DFT results

formula, space group, system, functional, remark, result, measured
Mn3Se2Sn2, R-3m, spins ferromagnetic, DFT-r2SCAN, -, density of states within about 0.4 eV of the Fermi level 0.597 states/eV per atom; spin polarisation near the Fermi level -2.19 %; largest spin moment on one atom 2.781 μB, -
Pd2AuAl2, P4/mbm, -, DFT-r2SCAN, -, bulk modulus 154 GPa, -
Cu2S3Si, Cmc21, "neutral Cu vacancy (VCu), Cu-rich", DFT-r2SCAN, -, unrelaxed formation energy 0.56 eV, -
CoO6Pb2Te, P-1, -, DFT-HSE06, -, sizes of the largest moments within atomic spheres (Co) 2.64 μB, "CoO6Pb2Te (P21/c): ordered moment = 2.43 μB (for Co, at 5 K, by neutron diffraction, on a powder)"
At3Ga2, I41/amd, "+1.5% biaxial strain in the (110) plane, other dimensions held", DFT-PBEsol, -, lowest optical phonon at the zone centre (negative if imaginary) -28.26 cm⁻¹, -
Al4GaSb5, Imm2, -, DFT-r2SCAN, -, mean static permittivity 12.2; mean polar phonon 37 meV; mean phonon 24 meV, -
BCoTi, Pnma, -, DFT-r2SCAN, -, shear modulus 136.4 GPa; Young's modulus 345 GPa, -
SiTi, P4/mmm, -, DFT-PBEsol, -, volume 14.0 Å³ per atom, -
Zn(NH3)CO3, Pna21, -, r2SCAN+rVV10 shifted to the HSE06 gap, -, refractive index at 589 nm (along a) 1.61; refractive index at 589 nm (along b) 1.58; refractive index at 589 nm (along c) 1.52, -
Mg4SeTe3, Pmm2, temperature: 300, Boltzmann equation in r2SCAN+rVV10, -, "mean lattice thermal conductivity at 300 K by the Boltzmann equation in r2SCAN 9.96 W/(m K); lattice thermal conductivity in its worst direction at 300 K by the Boltzmann equation in r2SCAN 9.38 W/(m K); ratio of the best direction's lattice thermal conductivity to the worst's at 300 K by the Boltzmann equation in r2SCAN 1.17; mean width of the phonons, as a share of their frequency, at 300 K by the Boltzmann equation in r2SCAN 0.80 %; share of the lattice thermal conductivity that is tunnelling between modes at 300 K by the Boltzmann equation in r2SCAN 1.00 %", -
Co3NiSi4, R3, -, DFT-r2SCAN, -, field gradient Vzz (Co) -0.68 ×10²¹ V/m²; field gradient's asymmetry (Co) 0.71; quadrupole coupling size (Co) 6.89 MHz; highest NQR line (Co) 1.40 MHz; field gradient Vzz (Ni) 0.71 ×10²¹ V/m²; field gradient's asymmetry (Ni) 0.00, -
black orthorhombic CsI3Pb, -, "(010) surface plane, 9.5 Å film", HSE12, -, surface electron affinity 2.55 eV, -
Ga (001) on an IrO2 (110) substrate, -, -, r2SCAN+rVV10, -, work of separation 2.58 J/m²; shortest distance across 2.02 Å; contact potential -1.83 eV, -
LaLi2Se4Y, P2/m, -, DFT-PBEsol, -, formation energy -1.71 eV per atom, -
La6RhCl11, C2/m, -, r2SCAN+rVV10, -, energy above hull 0.0 meV/atom; cohesive energy 5.02 eV/atom; density 4.41 g/cm³, -
"P63/mmc Ti2GaN(0001) on 4H SiC(0001)B, fit 3", -, -, r2SCAN+rVV10, this method failed a lab check: work of separation, work of separation 6.28 J/m², -
CFLa, C2/m, -, DFT-r2SCAN, -, formation energy -2.22 eV per atom, -
Na2B2S5, Pnma, -, DFT-r2SCAN, -, hole mass (along b) 1.5 m_e; hole mass (along c) 4.0 m_e, -
As2MgO4, C2/m, -, MACE-MPA-0 (machine-learned potential), -, formation energy -1.71 eV per atom, -
Ti3VAl2N2, P3m1, "(11-20) surface, 4.4 Å film", DFT-HSE06, -, density of states within about 0.2 eV of the Fermi level 0.306 states/eV per atom, -
PtRu9, P-6m2, -, DFT-r2SCAN, -, volume 13.7 Å³ per atom, -
PbPt2Yb2, P4/mbm, -, DFT-r2SCAN, -, mean Bader charge (Yb) 1.46 e; mean Bader charge (Pt) -1.36 e; mean Bader charge (Pb) -0.20 e, -
TlCuPu2Se4, Cmcm, -, r2SCAN+rVV10, -, "electrons per atom (filled shells, Tl 6s) 1.9; band centre from the valence band top (filled shells, Tl 6s) -4.91 eV; electrons per atom (filled shells, Tl 6p) 0.9; electrons per atom (filled shells, Cu 3d) 9.7; band centre from the valence band top (filled shells, Cu 3d) -2.33 eV; electrons per atom (filled shells, Pu 6d) 2.1", -
TaS2 contact to ML WS2, -, -, r2SCAN+rVV10 with HSE06 band edges, "this method failed a lab check: a barrier's change between two contacts, against spectra", electron barrier 1.977 eV; hole barrier 0.089 eV, -
Ag2Cl6CsIn, R3, -, r2SCAN+rVV10, -, energy above hull 60 meV/atom; cohesive energy 3.07 eV/atom; density 4.21 g/cm³, -
vacancy-ordered double perovskite Cl6Rb2Zr, Fm-3m, "(111) surface plane, 5.8 Å film", DFT-HSE06, -, surface electron affinity 2.77 eV, -
N2O3Zr3, Cmcm, -, DFT-r2SCAN, -, bulk over shear modulus 2.47; longitudinal sound speed 7.47 km/s; transverse sound speed 3.83 km/s; mean sound speed 4.29 km/s; Debye temperature 526 K; minimum lattice thermal conductivity 1.4 W/(m K), -
Hg2Pb3SnTe6, P3m1, -, DFT-PBEsol, -, volume 30.8 Å³ per atom, -
Ba3RhZn3, C2/m, -, DFT-r2SCAN, -, states at the Fermi level 0.56 per eV per atom, -
hexagonal BiK3, P63/mmc, at 2 GPa, DFT-PBEsol, -, volume 38.7 Å³ per atom, BiK3 (P63/mmc) at ambient pressure: volume = 45.17 Å³/atom (diffraction)
TiPdP, Pnma, -, DFT-r2SCAN, -, site moments (Ti) 0.58 μB; site moments (Pd) 0.08 μB, -
In2BNP2, Cm, -, optPBE-vdW, -, volume 17.7 Å³ per atom, -